Q: What does r²SCAN give for TiRh6In5 (Cmmm)?
A: The mean atomic volume is 16 Å³/atom.

Q: What does r²SCAN give for kotoite-type cadmium orthoborate?
A: The mean atomic volume is 12 Å³/atom.
In experiments on it, the volume is 11.70 Å³/atom (290 K, diffraction).

Q: What does r²SCAN+rVV10 give for CuAu3Te4 (C2/m)?
A: The mean atomic volume is 23 Å³/atom.

Task: estimate the r²SCAN result for La6As2SbBi3 (C2/m, monoclinic) (+2% biaxial strain parallel to (010)).
Answer: mean atomic volume 35 Å³/atom

Task: estimate the r²SCAN+rVV10 result for Na3Tb2DyTe6 (C2/m, monoclinic).
Answer: mean atomic volume 31 Å³/atom

Q: What does SG4 give for Sn7C (Amm2, orthorhombic)?
A: The mean atomic volume is 29 Å³/atom.

Task: estimate the TM result for Rb2MgGeTe4 (I-42m, tetragonal).
Answer: mean atomic volume 34 Å³/atom

Task: estimate the HSE result for Ag2InGaSe4 (I-4, tetragonal).
Answer: mean atomic volume 29 Å³/atom

Task: estimate the r²SCAN+U result for CoPtNpO6 (P-31c, trigonal).
Answer: mean atomic volume 12 Å³/atom

Q: What does r²SCAN give for CdZnS2 (I-42d, tetragonal)?
A: The mean atomic volume is 22 Å³/atom.

Q: What does SevenNet-l3i5 (machine-learned potential) give for ZrNbVN3 (P-3m1)?
A: The mean atomic volume is 11 Å³/atom.

Q: What does r²SCAN give for Pd2NbIn (P4/mmm, tetragonal)?
A: The mean atomic volume is 17 Å³/atom.

Task: estimate the GGA-PBEsol result for LaFe2Ga (P6_3/mmc, hexagonal) (ferromagnetic).
Answer: mean atomic volume 18 Å³/atom

Q: What does r²SCAN+rVV10 give for SnIrTeSe6 (P-31c)?
A: The mean atomic volume is 25 Å³/atom.

Q: What does r²SCAN give for LaPt3B (P4mm, tetragonal)?
A: The mean atomic volume is 17 Å³/atom.

Q: What does r²SCAN give for CaSc2Pd4Zn (R-3m, rhombohedral)?
A: The mean atomic volume is 18 Å³/atom.

Task: estimate the r²SCAN+rVV10 result for InSnTe3 (P-31m).
Answer: mean atomic volume 34 Å³/atom

Q: What does HSE06+D3(BJ) give for 2H-tantalum disulfide (P6_3/mmc, hexagonal) (uniaxially strained by +3% along [1-100])?
A: The mean atomic volume is 18 Å³/atom.
Experimentally, unstrained TaS2 (P63/mmc) has a volume of 19.18 Å³/atom (diffraction).

Task: estimate the r²SCAN+rVV10 result for CsRbCd2Sb2 (P-3m1, trigonal).
Answer: mean atomic volume 38 Å³/atom

Task: estimate the GGA-PBEsol result for ZrZnPbAl (Pmmm, orthorhombic).
Answer: mean atomic volume 19 Å³/atom

Task: estimate the HSE result for chalcopyrite CdGeP2 (I-42d) (+4.5% biaxial strain in the (001) plane).
Answer: mean atomic volume 23 Å³/atom
Experimentally, unstrained CdGeP2 (I-42d) has a volume of 22.15 Å³/atom (diffraction).

Q: What does r²SCAN give for Co3Al (I4/mmm, tetragonal)?
A: The mean atomic volume is 11 Å³/atom.

Task: estimate the MS2 result for full-Heusler TaFe2Al.
Answer: mean atomic volume 13 Å³/atom

Q: What does optB88-vdW give for TiAg2 (P4/nmm, tetragonal)?
A: The mean atomic volume is 17 Å³/atom.